Calculated properties

ThCoSb in F-43m by r²SCAN => mean atomic volume 22.9 Å³ per atom
CaGa3Ge in Cm by PET-OMat-S (machine-learned potential) => mean atomic volume 21.5 Å³ per atom
CuZn3Ga in Cmcm by PET-MAD-S 1.6 (machine-learned potential) => mean atomic volume 14.3 Å³ per atom
CuZn4 in Cm by r²SCAN => mean atomic volume 14.4 Å³ per atom
TaPt2Cu in Pmmm by HISS+SOC => mean atomic volume 14.7 Å³ per atom
Zn2H2O in I-4m2 by r²SCAN => mean atomic volume 11.3 Å³ per atom
Zr2SbSe6 in C2/m by r2SCAN+rVV10 => mean atomic volume 26.6 Å³ per atom
Lu(OH)2Cl in P21/m by r2SCAN+rVV10 => mean atomic volume 11.2 Å³ per atom; vs observed: volume 11.46 Å³/atom (140 K, diffraction)
GaVO4 in P-1 by r²SCAN => mean atomic volume 12.5 Å³ per atom
ordered Ga0.8Al0.2P0.6As0.4 in R3m by r²SCAN => mean atomic volume 21.3 Å³ per atom
SnPb3STeSe2 in Pmm2 by PET-OMat-S (machine-learned potential) => mean atomic volume 30.5 Å³ per atom
Fe5Al6 in Immm by r²SCAN => mean atomic volume 13.3 Å³ per atom
Ba4Au3Sn31 in R3m by r²SCAN => mean atomic volume 35.9 Å³ per atom
ordered PtAl0.5Ga0.5Ge in P-4m2 by HSE => mean atomic volume 17.5 Å³ per atom
MgZn2Ga8 in C2/m by r²SCAN => mean atomic volume 17.3 Å³ per atom
Mg30NiMnO32 in P4/mmm by r2SCAN+U => mean atomic volume 9.3 Å³ per atom
Ni2CoV3(PO4)6 in P1 by r2SCAN+U => mean atomic volume 11.7 Å³ per atom
PaO(PO4) in C2/c by r²SCAN => mean atomic volume 15.8 Å³ per atom
CaLu2ZrN4 in Cmmm by r2SCANh => mean atomic volume 13.3 Å³ per atom
YAlIrO6 in P-31c by r²SCAN => mean atomic volume 11.8 Å³ per atom
CoGaIO6 in P-31c by r²SCAN => mean atomic volume 10.8 Å³ per atom
SrCaPtAg in Amm2 by r²SCAN => mean atomic volume 26.5 Å³ per atom
Li2CoP4O12 in P2/c by HSE => mean atomic volume 13.7 Å³ per atom
Y3SbO6 in R-3 by HSEsol => mean atomic volume 14.8 Å³ per atom